DFT results

Compound & Space group & System & Method & Remark & Average volume per atom [A^3/atom] & lab value \\
\hline
SrMg₄Ag₅ & P4/mmm, no. 123 & - & r2SCAN & - & 20 & - \\
Y₄NiCr₃O₁₂ & P1̄, no. 2 & - & r²SCAN+U & - & 11 & - \\
Pt₅S₅O₃ & Cm, no. 8 & - & HSEsol & - & 17 & - \\
RbIn₂ClBr₂ & I4/mmm, no. 139 & - & mBEEF & - & 38 & - \\
ZrAu₃ & Pmmn, no. 59 & - & optB88-vdW & - & 19 & - \\
LaAu₂Ge₃ & I4/mmm, no. 139 & - & r2SCAN & - & 21 & - \\
B2 HfRu & Pm-3m & - & r2SCAN & - & 17 & volume 16.77 Å³/atom (diffraction) \\
Zr₂CuZn₂ & C2/m, no. 12 & - & r2SCAN & - & 17 & - \\
NaBa₄Ta₃O₁₂ & Im3̄m, no. 229 & - & HSE06 & - & 14 & - \\
B20 PdGa & - & - & vdW-DF2 & - & 18 & volume 14.68 Å³/atom (295 K, diffraction) \\
Li₄Sn₃O₈ & R3̄m, no. 166 & - & HSE06 & - & 11 & - \\
Co₃Si & I4/mmm, no. 139 & - & PBEsol & - & 10 & - \\
C5N4 & R3c & at 1.5 GPa & r²SCAN+D3(BJ) & - & 13 & - \\
C₁₈H₁₃BrS & P1̄, no. 2 & - & r²SCAN+rVV10 & - & 10 & - \\
L12 TaRh3 & Pm-3m & - & MS2 & - & 14 & volume 14.38 Å³/atom (diffraction) \\
Mn₂OsSi & Pmmm, no. 47 & - & OFR2 & doubtful & 12 & - \\